Values from experiment

## PrPdSb2 (P4/nmm, 8 atoms per cell, diffraction)
Measured results
conventional cell volume: 196.7 Å³, or 24.59 Å³ per atom

## K2Sr(PO3)4 (tetragonal, I-4, Z = 2, X-ray diffraction)
Measured results
conventional cell volume: 563.7 Å³, or 14.83 Å³ per atom